Simulation summary

Task: estimate the HSE06 result for potassium thallium zinc phosphide (KTlZn2P2) (P-3m1, No. 164).
Answer: calculated direct band gap 1.847 eV

Task: estimate the revTPSS result for Mo4SSe3Te4 (Cm) (+1.2% shear strain between [010] and [100]).
Answer: calculated direct band gap 1.021 eV

Q: What does r2SCAN give for ordered RbLiZn0.5Cd0.5Se2 (C222, No. 21)?
A: The calculated direct band gap is 2.258 eV.

Task: estimate the rev-vdW-DF2 result for Hf2PtS4Se2 (Cm, No. 8).
Answer: calculated direct band gap 1.027 eV

Task: estimate the optB86b-vdW result for Rb2ZrCl2I4 (C2/m, No. 12).
Answer: calculated direct band gap 1.964 eV

Q: What does LMBJ give for CaOF (C2/m, No. 12)?
A: The calculated direct band gap is 6.661 eV.

Task: estimate the M06-SX result for scandium bismuth oxide (ScBiO4) (C2/c, No. 15).
Answer: calculated direct band gap 3.159 eV

Q: What does r2SCAN give for Sc2InAlN4 (R-3m)?
A: The calculated direct band gap is 2.513 eV.

Q: What does HSE06 give for Ca2UP2O10 (C2/m)?
A: The calculated direct band gap is 4.137 eV.

Q: What does vdW-DF-cx give for Cs4F3Br (Pmmm, No. 47)?
A: The calculated direct band gap is 4.822 eV.

Measurements on bulk BaCrO4 (Pnma) find a band gap of 2.6 eV.
Q: What does r2SCAN give for the (110) surface plane of barium chromate (I4_1/amd, No. 141) (11.1 Å slab)?
A: The calculated direct band gap is 2.554 eV.

Task: estimate the HSE06 result for Li3MoO3F3 (R3, No. 146).
Answer: calculated direct band gap 5.913 eV

Q: What does DD-RSH-CAM give for C10H6Cl2N2S2 (P-1, No. 2)?
A: The calculated direct band gap is 4.911 eV.

Q: What does r²SCAN+D3(BJ) give for CaGeO3 perovskite (Pnma) (-0.75% biaxial strain in the (100) plane)?
A: The calculated direct band gap is 3.209 eV.

Task: estimate the HSE06 result for calcium zinc selenide (Ca4ZnSe5) (R-3m, No. 166).
Answer: calculated direct band gap 2.964 eV

Q: What does SOGGA give for a thin (110)-oriented layer of ordered GaP0.5As0.5 (roughly 10 Å in thickness, outermost As sites occupied by Sb)?
A: The calculated direct band gap is 0.615 eV.

Q: What does DD-r²SCANH give for lithium zirconium rhodium germanide (LiZrRhGe) (F-43m, No. 216)?
A: The calculated direct band gap is 2.458 eV.

Q: What does DSH give for Rb2GeClBr5 (I4mm, No. 107) ((001) in-plane biaxial strain of +2.4%, no out-of-plane cell relaxation)?
A: The calculated direct band gap is 3.819 eV.

Task: estimate the HSE06 result for Ca2Si3O8 (C2/m, No. 12) (fixed Ca2Ge3O8 cell).
Answer: calculated direct band gap 5.858 eV

Q: What does PBEsol+D3 give for C6H12N2S4 (P-1, No. 2)?
A: The calculated direct band gap is 0.629 eV.

Q: What does DD-r²SCANH give for silver aluminate (P6_3/mmc, No. 194) (ε_biax = -1.2% in the (11-20) plane)?
A: The calculated direct band gap is 4.561 eV and the median optical excitation energy is 7.347 eV.

Task: estimate the DD-RSH-CAM result for C14H18Au2Cl4N2 (C2/m, No. 12) (ε_biax = +1.5% in the (001) plane).
Answer: calculated direct band gap 4.191 eV

Q: What does MS2 give for Cs2LiGaF6 (Fm-3m)?
A: The calculated direct band gap is 6.671 eV.

Q: What does PBE0 give for SnGeSi4 (P3m1, No. 156) (under 4 GPa)?
A: The calculated direct band gap is 1.736 eV.

Task: estimate the r²SCAN+D3(BJ) result for C4H7BrINS2 (Cc, No. 9) (-4.5% axial strain in the [100] direction).
Answer: calculated direct band gap 2.687 eV

Task: estimate the M08-HX result for Sn2OF2 (C2/m, No. 12).
Answer: calculated direct band gap 5.571 eV

Task: estimate the HSE06 result for RbZnP (P-6m2).
Answer: calculated direct band gap 1.433 eV, isotropic shear modulus μ (Hill approximation) 25.79 GPa, Hill Young's modulus EH 62.97 GPa, stiffness matrix element C11 108.0 GPa, stiffness matrix element C12 30.36 GPa and stiffness matrix element C13 7.54 GPa

As measured, unstrained Ta2O5 (Amm2) has a band gap of 4.0 eV (powder, diffuse reflectance).
Q: What does HSE06 give for tantalum pentoxide (C2/m, No. 12) (uniaxially strained by +2.4% along [100], zero transverse strain)?
A: The calculated direct band gap is 4.654 eV.

Task: estimate the HISS result for C12H24N2S2 (P-1, No. 2) (under 1.5 GPa).
Answer: calculated direct band gap 3.370 eV and directionally averaged hole effective mass (harmonic mean) 3.983 m0

Q: What does HSE06 give for MgAs4O8 (P-1, No. 2) (remark: doubtful: it relaxed to a cell whose proportions differ from the given one's by over 8%)?
A: The calculated direct band gap is 2.951 eV.

Q: What does HSE06 give for Mg6SSe2Te3 (Pm, No. 6) ((100) in-plane biaxial strain of +2.4%, no out-of-plane cell relaxation)?
A: The calculated direct band gap is 2.756 eV.

Task: estimate the MVS result for C4H9N (P2_1/c, No. 14) ([100]–[010] shear strain: +2.25%) (remark: doubtful: the cell may not be fully relaxed).
Answer: calculated direct band gap 4.800 eV